First-principles data

Within r2SCAN meta-GGA, NbMnFe4 (space group F-43m, cubic) is found to have a states at the Fermi level per eV per atom of its element (Nb 4d) of 0.46, a states at the Fermi level per eV per atom of its element (Mn 3d) of 0.16 and a states at the Fermi level per eV per atom of its element (Fe 3d) of 0.38.

Within r2SCAN+rVV10, SrLaAuSe3 (space group P21/m, monoclinic) is found to have an electron density of states mass of 0.32 m_e, an effective density of conduction states at 300 K of 4.5e+18 per cm³, a distance to the next conduction band of 0.81 eV, a hole mass of 0.49 m_e, a hole density of states mass of 0.96 m_e and an effective density of valence states at 300 K of 2.3e+19 per cm³.

BaPt2P2 (space group P4/nmm, tetragonal) was studied in r2SCAN meta-GGA, where its nearest neighbours (Pt–P) equals 2.38 Å and its nearest neighbours (Ba–P) equals 3.38 Å.

PdPt3Te8 (space group C2/m, monoclinic) was studied in r2SCAN+rVV10, where its reflectance (450 nm) equals 66 %, its reflectance (550 nm) equals 68 %, its reflectance (633 nm) equals 66 % and its reflectance (650 nm) equals 65 %.

Within r2SCAN meta-GGA, GaMo4Te4S4 (space group F-43m) is found to have an energy above hull of 0.0 meV/atom, a cohesive energy of 4.21 eV/atom, a density of 5.99 g/cm³ and a formation energy with spin-orbit coupling of -0.643 eV/atom.

The point defect Br_Se in PdSe2 (space group P21/c, monoclinic) was studied in HSE06 hybrid DFT (remark: further charges may be stable), where its transition level above valence band (0/-1) equals 0.75 eV and its transition level below conduction band (0/-1) equals 0.29 eV.

LaMg2Cu9 (space group P63/mmc, hexagonal) was studied in r2SCAN meta-GGA, where its plasma energy equals 3.9 eV, its root mean square Fermi speed equals 0.44 ×10⁶ m/s, its coupling weighted logarithmic mean phonon energy equals 14 meV, its coupling weighted root mean square phonon energy equals 17 meV, its lambda times mean square phonon energy equals 92 meV² and its phonon energy below which half of lambda lies equals 14 meV.

Fe7Ir (space group I4/mmm, tetragonal) was studied in r2SCAN meta-GGA, where its mean Bader basin volume (Fe) equals 11.3 Å³ and its mean Bader basin volume (Ir) equals 18.7 Å³.

EuMnSbF (space group P4/nmm, tetragonal) was studied in r2SCAN meta-GGA, where its formation energy equals -2.00 eV per atom.

Within HSE06 hybrid DFT, Rb2CaCd2Te4 (space group C2/m) is found to have a calculated least direct gap of 2.19 eV, a calculated band gap with spin-orbit coupling of 1.98 eV and a calculated least direct gap with spin-orbit coupling of 1.98 eV.

Na4NiPd3O8 (space group C2/m, monoclinic) was studied in r2SCAN+U, where its energy above hull equals 51 meV/atom and its density equals 5.53 g/cm³.

Ge-III ((001)-plane biaxial strain: -0.5%) was studied in DFT (PBEsol), where its volume equals 20.3 Å³ per atom. In experiments on unstrained Ge (P43212), the volume is 20.45 Å³/atom (diffraction).

Within r2SCAN+U, MnGeF4 (space group C2/c, monoclinic) is found to have a nearest neighbours (Ge–F) of 2.07 Å and a nearest neighbours (Mn–F) of 2.08 Å.

Within HSE06 + SOC, hole carriers in AgCuIn2S4 (space group I-42m, tetragonal) is found to have a Seebeck coefficient at 300 K (doping 1e+18 per cm³) of 552 μV/K, a Seebeck coefficient at 300 K (doping 1e+19 per cm³) of 357 μV/K, a Seebeck coefficient at 300 K (doping 1e+20 per cm³) of 178 μV/K and a Seebeck coefficient at 300 K (doping 1e+21 per cm³) of 69 μV/K.

Within r2SCAN meta-GGA, the ZnO(10-10)/Sc3RuC4 interface is found to have an interface energy of -0.77 J/m².

Within r2SCAN+D4, rock-salt NaBr (space group Fm-3m) is found to have an elastic constant C33 of 50.0 GPa, an elastic constant C44 of 11.0 GPa and an elastic constant C66 of 11.0 GPa. In experiments on it, the C44 is 9.9 GPa (NaCl type, single crystal, 298 K).

Within MACE-MPA-0 (machine-learned potential), Ta2Ru2SiGe (space group Pm, monoclinic) is found to have a bulk modulus of 176 GPa.

Within r2SCAN meta-GGA, the (001) surface of Sr(SCN)2 (space group C2/c) (ending in N over C, from the bulk band edges) is found to have a surface electron affinity of 2.86 eV.

Within N12-SX, Sr3SnO4 (space group Amm2, orthorhombic) is found to have a calculated band gap of 2.95 eV.

The point defect Zn_Mg in MgS (space group F-43m, cubic) (at the allowed chemical potentials that minimize its formation energy) was studied in r2SCAN with HSE06 band edges, where its formation energy with Fermi level in mid gap equals 0.14 eV.

Within r2SCAN with HSE06 band edges, the InGaP2(110)/Cr interface (remark: this method failed a lab check: a barrier's change between two contacts on one III–V crystal; this method failed a lab check: a barrier's change between two nitrides or other such compounds on Si or Ge) is found to have an electron barrier of 0.732 eV and a hole barrier of 1.00 eV.

Within r2SCAN meta-GGA, CsScF4 (space group Cmcm) is found to have an electron density of states mass of 4.0 m_e, an effective density of conduction states at 300 K of 2e+20 per cm³, a distance to the next conduction band of 0.47 eV, a hole mass of 5.7 m_e, a hole density of states mass of 7.1 m_e and an effective density of valence states at 300 K of 4.8e+20 per cm³.

K2BeMnCl6 (space group R32) was studied in HSE06 hybrid DFT, where its calculated least direct gap equals 5.45 eV.

Within HSE06 + SOC, conduction electrons in Cd5(BO3)3F (space group Cm, monoclinic) is found to have a Seebeck coefficient at 900 K (doping 1e+18 per cm³) of -518 μV/K, a Seebeck coefficient at 900 K (doping 1e+19 per cm³) of -322 μV/K and a Seebeck coefficient at 900 K (doping 1e+20 per cm³) of -143 μV/K.

Within r2SCAN meta-GGA, Mg4RhAg2 (space group R-3m, rhombohedral) is found to have a states at the Fermi level per eV per atom of its element (Rh 4d) of 0.41 and a states at the Fermi level per eV per atom of its element (Ag 4d) of 0.022.

Within DFT (PBEsol), MgHfSiO5 (space group Cc) (on the lattice of MgTiSiO5) is found to have a lowest optical phonon at the zone centre (negative if imaginary) of -37.80 cm⁻¹, a mean electronic relative permittivity of 3.490 and a long-wavelength refractive index (mean over directions) of 1.868.

LaPd2Ag3 (space group P6/mmm, hexagonal) was studied in r2SCAN meta-GGA, where its shear modulus equals 38.2 GPa, its Young's modulus equals 102 GPa, its Poisson ratio equals 0.34, its density equals 9.41 g/cm³, its hydrostatic bulk modulus equals 105 GPa and its universal anisotropy index equals 0.13.

CuTa2Te4 (space group Pm, monoclinic) was studied in r2SCAN meta-GGA, where its electrons per atom (filled shells, Te 5p) equals 4.3 and its band centre from the Fermi level (filled shells, Te 5p) equals -3.34 eV.

Within r2SCAN meta-GGA, FeNiB2 (space group Amm2, orthorhombic) is found to have an elastic constant (C44) of 162 GPa, an elastic constant (C55) of 179 GPa and an elastic constant (C66) of 172 GPa.

Within DFT (PBEsol), FeNbGe2 (100) (space group P4/nmm, tetragonal) (3.6 Å thick) is found to have a calculated band gap of 0.00 eV.

Pa2MoO6 (space group I4/mmm, tetragonal) was studied in r2SCAN meta-GGA, where its energy above hull equals 169 meV/atom, its cohesive energy equals 7.11 eV/atom, its density equals 9.90 g/cm³ and its formation energy with spin-orbit coupling equals -3.192 eV/atom.

I41/amd ZrSiO4(110) contacted by I4/mcm Ta2Ni(110) was studied in r2SCAN+rVV10 with HSE06 band edges (remark: this method failed a lab check: a barrier's change between two metals on one substrate), where its electron barrier equals 1.51 eV and its hole barrier equals 4.98 eV.